Calculated properties

Calculations on silver(II) chloride in Pbca with PBE yield a ΔEf of -0.4 eV/atom.
With r2SCAN+U, we obtain for Y4CuFe2O12 in P-1 a ΔEf of -2.6 eV/atom.
Calculations on sodium magnesium hydride in Fd-3m with r²SCAN yield a ΔEf of -0.2 eV/atom. In experiments on NaMgH3 (Pnma), the formation enthalpy is -145 kJ/mol (from hydrogen's equilibrium pressures).
With r²SCAN, we obtain for PtMnAs in Pmmn a ΔEf of -0.4 eV/atom.
With r2SCAN+rVV10, we obtain for FeOHBr in C2/m a ΔEf of -1.0 eV/atom.
With r²SCAN, we obtain for FeScH4 in P4/mmm a ΔEf of -0.3 eV/atom.
With r²SCAN, we obtain for two-layer pseudowollastonite (monocalcium silicate) a ΔEf of -3.3 eV/atom. When it is measured, the formation enthalpy is -389.2 kcal/mol, or -3.375 eV/atom (pseudowollastonite, 298 K).
With r²SCAN, we obtain for thallium indium selenide in P63/mmc a ΔEf of -0.7 eV/atom.
With r2SCAN+U, we obtain for BaFe2O4 in Pc a ΔEf of -2.1 eV/atom.
Calculations on Sr8TiSn3O16 in Immm with r²SCAN yield a ΔEf of -2.8 eV/atom.
With r²SCAN, we obtain for Tl2BePd6 in Fm-3m a ΔEf of -0.3 eV/atom.
Calculations on TlRhSnBr6 in C2 with vdW-DF-cx yield a ΔEf of -0.6 eV/atom.
Calculations on GaTcFe2 in Fm-3m with r²SCAN yield a ΔEf of 0.0 eV/atom.
Calculations on Mg2CaC3N6 in C2/m with LDA yield a ΔEf of -0.9 eV/atom.
Calculations on BeK4P2 in R-3m with r2SCAN+rVV10 yield a ΔEf of -0.5 eV/atom.
With r2SCAN+rVV10, we obtain for Ba3O2Cl2 in Pnma a ΔEf of -2.9 eV/atom.
With r²SCAN, we obtain for Cu4Al in P213 a ΔEf of -0.1 eV/atom.
Calculations on SnAg2Te3 in Cc with HSE06 yield a ΔEf of -0.2 eV/atom.
Calculations on InAl2N3 in I-4m2 with PET-OMat-S (machine-learned potential) yield a ΔEf of -0.9 eV/atom.
With r2SCAN+rVV10, we obtain for SnBeNaF7 in P21/c a ΔEf of -3.0 eV/atom.
Calculations on Cs3K2V3F11 in C2/m with r2SCAN+U yield a ΔEf of -3.0 eV/atom.
Calculations on Sn2Nb4TiSi in I4/mcm with PBEsol yield a ΔEf of -0.5 eV/atom.
Calculations on Mo2Ta in P-3m1 with r²SCAN yield a ΔEf of -0.1 eV/atom.
With r2SCAN+rVV10, we obtain for K2NiP2 in Cmcm a ΔEf of -0.6 eV/atom.
With PBE, we obtain for L12 lanthanum tristannide in Pm-3m a ΔEf of -0.6 eV/atom. In experiments on LaSn3 (Pm-3m), the formation enthalpy is -60.25 kcal/mol (AuCu3 type, 298 K, DTA).
Calculations on TcLuSrH6 in P3m1 with r²SCAN yield a ΔEf of -0.5 eV/atom.
Calculations on cobalt(III) fluoride in Fd-3m with r2SCAN+rVV10 yield a ΔEf of -2.1 eV/atom. When CoF3 (R-3c) is measured, the formation enthalpy is -187 kcal/mol (single crystal, 298 K).
Calculations on Cu2AgGe in Fm-3m with AM05 yield a ΔEf of 0.1 eV/atom.
Calculations on Ti5MoN6 in C2/m with PET-OMat-S (machine-learned potential) yield a ΔEf of -1.5 eV/atom.
Calculations on Ca2C6Te in P-3m1 with PBE yield a ΔEf of -0.4 eV/atom.
With MACE-MPA-0+D3(BJ) (machine-learned potential), we obtain for alpha-gallia in R-3c a ΔEf of -2.1 eV/atom. Experiment gives Ga2O3 (C2/m) a formation enthalpy of -259.9 kcal/mol (298 K).
With r2SCAN+rVV10, we obtain for zinc-blende MgSe in F-43m a ΔEf of -1.5 eV/atom. As measured, MgSe (phase not stated) has a formation enthalpy of -272.9 kJ/mol, or -1.414 eV/atom.